Computed values

| crystal | space group | case | functional | remark | result | lab value |
|---|---|---|---|---|---|---|
| monoclinic TaS3 | #11 | - | r²SCAN+rVV10 | - | V/N 18.7 Å^3/atom | volume 18.56 Å³/atom (diffraction) |
| Cmcm Fe3Al2Si4(010) on F-43m CdS(110) | - | - | r²SCAN+rVV10 with HSE06 band edges | this method failed a lab check: a barrier's change between two metals on one substrate | n-type Schottky barrier height -0.04 eV; p-type Schottky barrier height 2.15 eV | - |
| CaAg2Sn3 | P6/mmm | - | BLYP | - | lowest zone-centre optic mode frequency (negative when imaginary) -38.59 cm^-1 | - |
| PuAgKCl6 | #163 | - | r²SCAN+rVV10 | - | ab-plane hole mass 19 m0 | - |
| LaAu2Zn2 | I4/mmm | - | DFT (r2SCAN) | - | lattice parameter along the a axis 4.153 Å; c-axis lattice parameter 12.10 Å | - |
| Mg2LaSi2 | #123 | partner: Mg(0001) | DFT (r2SCAN) | - | work of adhesion Wad on Mg(0001) (r2SCAN) 1.31 J/m^2; wetting ratio with the magnesium (0001) surface calculated using the r²SCAN meta-GGA 1.08 | - |
| Ru2NiTlO8 | #12 | - | hybrid DFT (HSE06) | - | calculated Eg (one spin channel) 2.59 eV | - |
| K3Sc2AlSe6 | C2/m | - | r²SCAN+rVV10 shifted to the HSE06 gap | - | refractive index at 589 nm normal to the ab plane 2.41; refractive index along the b axis at 589 nm 2.71; refractive index at 589 nm for light polarized along a 2.71 | - |